First-principles data

Measurements on ZrFe2 (Fd-3m) find an ordered moment of 0.32 μB (for Zr, opposite to the moments of iron, at 4.2 K, by polarised neutron diffraction, on a single crystal). At the r2SCAN level, C14 ZrFe2 in P63/mmc shows a zirconium site moment of -0.72 Bohr magnetons. According to r2SCAN, ScFe4Sn6 in I-42m has a scandium site moment of -0.05 Bohr magnetons and an iron site moment of 2.48 Bohr magnetons. At the r²SCAN+U level, EuCrO3 in Pnma shows a europium site moment of 6.07 Bohr magnetons. According to r²SCAN+U, CoPtCrO6 in C2/c has a cobalt site moment of 2.93 Bohr magnetons, a platinum site moment of 0.25 Bohr magnetons and a chromium site moment of -1.84 Bohr magnetons.